Simulation summary

Experimentally, unstrained Ca3BN3 (P4/mmm) has a volume of 14.78 Å³/atom (diffraction). When Ca₃BN₃ in P4/mmm, tetragonal (biaxial ε_∥ = -1.2%, (001) plane) is calculated with MS2, the volume is 14.5 Å³ per atom.

When Ca3AuRuO6 in R-3c is calculated with r2SCAN meta-GGA, the volume is 12.8 Å³ per atom.

When CsYTe2 in R-3m is calculated with r²SCAN+rVV10, the volume is 39.0 Å³ per atom.

We ran PET-MAD-S 1.6 (machine-learned potential) on BaAlSiH in P3m1 and found that its volume is 21.2 Å³ per atom.

We ran DFT (PBEsol) on Zn₄TeSeS₂ in Pm, monoclinic (superlattice with 2/2 periodicity) and found that its volume is 22.1 Å³ per atom.

We ran r2SCAN meta-GGA on TiSiO₄ (titanium orthosilicate) in I4̄m2, tetragonal (remark: doubtful: the cell's symmetry or starting geometry may have kept it from a lower structure) and found that its volume is 20.5 Å³ per atom.

When NiPt₅Be in P4/mmm, tetragonal is calculated with r2SCAN meta-GGA, the volume is 14.1 Å³ per atom.

We ran r²SCAN+rVV10 on CsAuBi in Imma, orthorhombic and found that its volume is 36.3 Å³ per atom.

When Tc₅ZnGa₃Si₆ in P1̄, triclinic is calculated with r2SCAN meta-GGA, the volume is 13.3 Å³ per atom.

We ran r2SCAN meta-GGA on Cs₁₁Ni₉O₂₀ in P1, triclinic and found that its volume is 22.8 Å³ per atom.

In experiments on GeTe (Fm-3m), the volume is 27.27 Å³/atom (diffraction). We ran r2SCAN meta-GGA on rhombohedral germanium monotelluride (spin-paired calculation) and found that its volume is 28.0 Å³ per atom.

We ran r2SCAN meta-GGA on Pd₅GaBi in P4/mmm, tetragonal and found that its volume is 16.8 Å³ per atom.

We ran r2SCAN meta-GGA on PtIn4Te2 in I4/mcm and found that its volume is 26.4 Å³ per atom.

In the lab, ZrH2 (I4/mmm) at ambient pressure shows a volume of 9.13 Å³/atom (diffraction). When ε-ZrH2 in I4/mmm (at 4 GPa) is calculated with DFT (PBEsol), the volume is 8.7 Å³ per atom.

When zinc-blende Si₀.₅Sn₀.₅ is calculated with GFN1-xTB (tight binding), the volume is 27.4 Å³ per atom.

We ran r2SCAN meta-GGA on NaLu2F7 in C2 and found that its volume is 12.2 Å³ per atom.

When NbOBr₂ (niobium oxydibromide) in P1̄, triclinic is calculated with rev-vdW-DF2, the volume is 23.0 Å³ per atom.

We ran r2SCAN meta-GGA on Re₅OsC₂ in P3̄m1, trigonal and found that its volume is 12.3 Å³ per atom.

When NbN (P63/mmc) is measured, the volume is 10.55 Å³/atom (diffraction). We ran SevenNet-l3i5 (machine-learned potential) on δ′-niobium mononitride in P6₃/mmc, hexagonal and found that its volume is 11.0 Å³ per atom.

When HfMnAs2 in Pnnm is calculated with r2SCAN meta-GGA, the volume is 19.6 Å³ per atom.

We ran DFT (PBEsol) on WSi in Pm-3m and found that its volume is 14.0 Å³ per atom.

We ran r²SCAN+rVV10 on BaSbS₃ in P2₁/c, monoclinic and found that its volume is 28.7 Å³ per atom.

When TiTaWAl₅ in P4/mmm, tetragonal is calculated with r2SCAN meta-GGA, the volume is 15.7 Å³ per atom.

As measured, TiO2 (P42/mnm) has a volume of 10.40 Å³/atom (diffraction). When fluorite titania is calculated with MACE-MPA-0+D3(BJ) (machine-learned potential), the volume is 9.2 Å³ per atom.